Compound & Space group & Case & Method & Result & expt. \\
\hline
ordered TlAgSe$_{0.5}$S$_{0.5}$ & P2$_1$/m & 2:2 superlattice & M06-2X & strong-absorption edge at α = 10 × 10⁴ cm⁻¹ 3.786 eV; R(589 nm) 21.81 %; index of refraction at 589 nm 2.752; k at 589 nm 0.000; index of refraction at 193 nm 2.648; k at 193 nm 1.649 & - \\
Al$_2$GaB$_2$As$_5$ & R3m & - & MGGAC & strong-absorption edge at α = 10 × 10⁴ cm⁻¹ 3.183 eV; R(589 nm) 26.61 %; index of refraction at 589 nm 3.131; k at 589 nm 0.046; index of refraction at 193 nm 2.021; k at 193 nm 2.933 & - \\
AlB$_4$P$_3$Sb$_2$ & R3m & - & r²SCAN+rVV10 & strong-absorption edge at α = 10 × 10⁴ cm⁻¹ 2.860 eV; R(589 nm) 31.10 %; index of refraction at 589 nm 3.522; k at 589 nm 0.032; index of refraction at 193 nm 1.869; k at 193 nm 3.062 & - \\
PbBPO5 & P3121 & +2.4% biaxial strain in the (10-10) plane & r²SCAN & strong-absorption edge at α = 10 × 10⁴ cm⁻¹ 5.383 eV; R(589 nm) 9.294 %; index of refraction at 589 nm 1.877; k at 589 nm 0.000; index of refraction at 193 nm 2.445; k at 193 nm 0.473 & - \\
HfSiC$_2$ & R3m & ε_[0001] = +0.75%, uniaxial & r²SCAN & strong-absorption edge at α = 10 × 10⁴ cm⁻¹ 2.021 eV; R(589 nm) 34.94 %; index of refraction at 589 nm 3.800; k at 589 nm 0.569; index of refraction at 193 nm 2.704; k at 193 nm 1.942 & - \\
Ga2Se3 & Pnma & - & mBEEF & strong-absorption edge at α = 10 × 10⁴ cm⁻¹ 2.917 eV; R(589 nm) 23.84 %; index of refraction at 589 nm 2.908; k at 589 nm 0.036; index of refraction at 193 nm 2.271; k at 193 nm 2.111 & Ga2Se3 (F-43m): refractive index 2.7 (Wemple-DiDomenico fit to the index from reflectance below the gap) \\
α-tellurium(IV) oxide & - & +2% (001) biaxial strain & SCAN+rVV10 & strong-absorption edge at α = 10 × 10⁴ cm⁻¹ 3.539 eV; R(589 nm) 18.40 %; index of refraction at 589 nm 2.502; k at 589 nm 0.000; index of refraction at 193 nm 1.808; k at 193 nm 1.413 & unstrained TeO2 (P41212): refractive index 2.26 (at 633 nm) \\
B$_6$NP$_5$ & Pmm2 & +3% (001) biaxial strain & r²SCAN & strong-absorption edge at α = 10 × 10⁴ cm⁻¹ 3.678 eV; R(589 nm) 26.67 %; index of refraction at 589 nm 3.135; k at 589 nm 0.057; index of refraction at 193 nm 3.697; k at 193 nm 3.146 & - \\
orthorhombic germanium(II) sulfide & Pnma & - & r²SCAN+rVV10 & strong-absorption edge at α = 10 × 10⁴ cm⁻¹ 2.147 eV; R(589 nm) 39.34 %; index of refraction at 589 nm 4.332; index of refraction at 193 nm 1.583; k at 193 nm 2.797 & refractive index 3.267 (at 589 nm) \\
BiScO$_4$ & Cmmm & biaxially strained by +1% in the (010) plane, cell otherwise fixed & HSE & strong-absorption edge at α = 10 × 10⁴ cm⁻¹ 3.425 eV; R(589 nm) 14.75 %; index of refraction at 589 nm 2.247; k at 589 nm 0.013; index of refraction at 193 nm 2.167; k at 193 nm 0.472 & - \\
Zr2SiGeO8 & I-4m2 & - & HSE & strong-absorption edge at α = 10 × 10⁴ cm⁻¹ 6.848 eV; R(589 nm) 9.501 %; index of refraction at 589 nm 1.891; k at 589 nm 0.000; index of refraction at 193 nm 2.347; k at 193 nm 0.000 & - \\
Os4SiGe3 & R3 & - & GGA-PBEsol & strong-absorption edge at α = 10 × 10⁴ cm⁻¹ 0.864 eV; R(589 nm) 50.04 %; index of refraction at 589 nm 4.685; k at 589 nm 2.278; index of refraction at 193 nm 2.862; k at 193 nm 2.987 & - \\
Hg2GeS4 & I-42m & - & GW (G₀W₀@r²SCAN) & strong-absorption edge at α = 10 × 10⁴ cm⁻¹ 3.084 eV; R(589 nm) 22.38 %; index of refraction at 589 nm 2.795; k at 589 nm 0.035; index of refraction at 193 nm 2.461; k at 193 nm 1.121 & - \\
H$_2$Ca$_2$O$_3$ & P$\bar{3}$m1 & ε_[11$\bar{2}$0] = +1.6%, uniaxial & r²SCAN+rVV10 & strong-absorption edge at α = 10 × 10⁴ cm⁻¹ 5.586 eV; R(589 nm) 7.141 %; index of refraction at 589 nm 1.729; k at 589 nm 0.000; index of refraction at 193 nm 1.911; k at 193 nm 0.436 & - \\